{"compound": "Fe₃Co₄In", "space_group": "Im3̄m", "system": "double counting: fixed, bands: pbesol, kelvin: 600", "method": "PBEsol+DMFT at 600 K with a fixed double counting", "spectral weight on magnetic ions normalised to the total at the poorer edge of the DMFT energy gap, assigned 0 if there is no gap or a broad band sets it [%]": 0.00, "mean long-time local moment on iron in dynamical mean-field theory [μ_B]": 2.50}
{"compound": "LaNiO2", "space_group": "P4/mmm", "system": "Cl substituting for O, 1 in 16", "method": "HSE03", "cell spin magnetic moment [μ_B]": 0.000, "max. atomic spin moment m_s [μ_B]": 1.101}
{"compound": "Nb₁₂N₁₃", "space_group": "P6₃/m", "method": "r²SCAN", "crystal density [g/cm3]": 7.89, "ΔE vs. competing phases [meV/atom]": 53, "cohesive energy of the solid [eV/atom]": 6.85, "electronic density of states at the Fermi level N(E_F) [per eV per atom]": 0.26}
{"compound": "TiP₄O₁₂", "space_group": "C2/c", "method": "r²SCAN", "computed direct band gap [eV]": 2.93}
{"compound": "Y₂NiAu", "space_group": "Amm2", "method": "r²SCAN", "nickel electric field gradient (V_zz) [×10²¹ V/m²]": -2.42, "nickel electric field gradient (EFG) asymmetry parameter": 0.05, "size of the Ni NMR quadrupolar coupling C_Q [MHz]": 9.47, "highest NQR transition frequency for Ni [MHz]": 4.74}
{"compound": "Y₀.₅Sc₀.₅S", "space_group": "Fm3̄m", "system": "random alloy", "method": "r²SCAN", "ΔE_mix [meV/atom]": 22.4, "mixing enthalpy interaction parameter [eV per shared site]": 0.180, "crystal density [g/cm3]": 4.23, "deviation from Vegard's law, (V − V_Vegard)/V_Vegard [%]": 0.6}
{"compound": "non-crystalline GeBaSiOx (Ge:Ba:Si = 39:37:24)", "method": "r2SCAN+rVV10", "remark": "a learned potential made the glass", "volumetric mass density [g/cm3]": 4.40}
{"compound": "Sr₂FeF₆", "space_group": "P2₁/c", "system": "at 300 K", "method": "r2SCAN+U", "frequency ω at which the normalized cumulative κ_L of 100 nm grains reaches 50% [cm⁻¹]": 51, "frequency ω at which the normalized cumulative κ_L of 100 nm grains reaches 90% [cm⁻¹]": 182}
{"compound": "CuAsO₃", "space_group": "R3̄", "method": "r²SCAN", "remark": "has imaginary modes; may be too low, without LO-TO splitting", "maximum phonon wavenumber [cm⁻¹]": 674}
{"compound": "Sc4Ir2Ga", "space_group": "R-3m", "method": "r²SCAN", "Sc 3d partial density of states at the Fermi level per eV per Sc atom": 0.54, "Ir 5d partial density of states at the Fermi level per eV per Ir atom": 0.14, "Ga 4s partial density of states at the Fermi level per eV per Ga atom": 0.056, "Ga 4p partial density of states at the Fermi level per eV per Ga atom": 0.36}
{"compound": "SnGeS2", "space_group": "R-3m", "method": "LDA", "lowest zone-center optical phonon frequency (negative if imaginary) [cm⁻¹]": -32.68}
{"compound": "KTl₂SbCl₆", "space_group": "R3", "method": "r2SCAN+rVV10", "potassium electric field gradient (V_zz) [×10²¹ V/m²]": 1.30, "potassium electric field gradient (EFG) asymmetry parameter": 0.00, "size of the K NMR quadrupolar coupling C_Q [MHz]": 1.89, "highest NQR transition frequency for K [MHz]": 0.946, "antimony electric field gradient (V_zz) [×10²¹ V/m²]": -2.34, "antimony electric field gradient (EFG) asymmetry parameter": 0.00}
{"compound": "Ti₄Bi₃", "space_group": "I4̄3d", "method": "r²SCAN", "average Bader charge of Ti [e]": 1.07, "average Bader charge of Bi [e]": -1.42}
{"compound": "Sr₂Cu₇Al₁₂", "space_group": "P3̄", "method": "r²SCAN", "ε_2^inter(3 eV)": 15, "ε_2^inter(5 eV)": 4.3}
{"compound": "Ba₂Ca₂Bi₃", "space_group": "C2/m", "method": "r2SCAN+rVV10", "ΔE(VB1–VB2) [eV]": 0.15}
{"compound": "Rb₂AgHgF₆", "space_group": "Fm3̄m", "method": "r²SCAN", "F 2p electron count per atom (filled states)": 5.7, "centroid of the occupied F 2p PDOS (E_F = 0) [eV]": -3.67}
{"compound": "Ca₂ZnP₂", "space_group": "Cmc2₁", "method": "HSE06", "computed direct band gap [eV]": 2.00, "computed band gap with SOC [eV]": 1.71}
{"compound": "Rb2MnS2", "space_group": "Ibam", "method": "r²SCAN", "⟨μ_spin(Mn)⟩ including induced moments [μ_B]": 4.84}
{"compound": "MoWMnAl", "space_group": "F-43m", "method": "HSE06", "computed electronic band gap [eV]": 0.0}
{"compound": "CaLa₃Al₈", "space_group": "P3m1", "method": "r²SCAN", "ε_2^inter(0.5 eV)": 98, "ε_2^inter(0.75 eV)": 54, "ε_2^inter(1 eV)": 39, "ε_2^inter(1.25 eV)": 34, "ε_2^inter(1.5 eV)": 31, "ε_2^inter(2 eV)": 27}
{"compound": "Ag₂TeO₄", "space_group": "C2/m", "system": "at 600 K", "method": "r²SCAN", "median group velocity v_g of the heat carriers in the direction of maximum thermal conductivity [km/s]": 3.0, "median relaxation time τ of the heat carriers in the direction of maximum thermal conductivity [ps]": 0.58}
{"compound": "ordered Cd₀.₇₅Zn₀.₂₅Se", "space_group": "P4̄3m", "method": "vdW-DF2", "remark": "doubtful: the gap is so narrow that the bands may be crossed or inverted", "computed minimum vertical band gap [eV]": 0.124}
{"compound": "Na₂SbF₆", "space_group": "P4₂/mnm", "method": "r²SCAN", "electron band mass [m0]": 5.00}
{"compound": "w-BAs", "method": "r²SCAN", "atomic volume [Å³ per atom]": 14, "measured": "BAs (F-43m): volume 13.63 Å³/atom (diffraction)"}
{"compound": "ScGaO₃ (213̄0)", "space_group": "P6₃cm", "system": "outermost layer half a plane of O, subsurface 0.5 Ga (out of ScGaO), half a plane of O, ScGa₀.₅O₂ (out of ScGaO₃) and ScGaO₃, from the bulk band edges", "method": "HSE06", "surface IP [eV]": 7.3}
{"compound": "Y6SbTe3Se2", "space_group": "C2/m", "method": "r2SCAN+rVV10", "second-order elastic constant C46 [GPa]": 27.2}
{"compound": "In₃Al₂GaSb₆", "space_group": "P31m", "system": "+0.75% biaxial strain in the (0001) plane", "method": "r²SCAN", "remark": "without LO-TO splitting", "top zone-centre optical mode [cm⁻¹]": 300}
{"compound": "La2TaNbO8", "space_group": "C2", "method": "SevenNet-l3i5 (machine-learned potential)", "formation energy [eV/atom]": -3.2}
{"compound": "TaNi₂Al₅", "space_group": "I4/mmm", "method": "r²SCAN", "formation energy [eV/atom]": -0.5}
{"compound": "DyCoIn₅", "space_group": "P4/mmm", "method": "r²SCAN", "In 5p electron count per atom (filled states)": 2.0, "centroid of the occupied In 5p PDOS (E_F = 0) [eV]": -3.43}
{"compound": "SiS₂", "space_group": "P2₁/c", "method": "r2SCAN+rVV10", "shear modulus [GPa]": 11, "Young's modulus [GPa]": 28}
{"compound": "SnSiC2", "space_group": "R3m", "method": "r2SCAN+rVV10", "formation energy [eV/atom]": 0.8}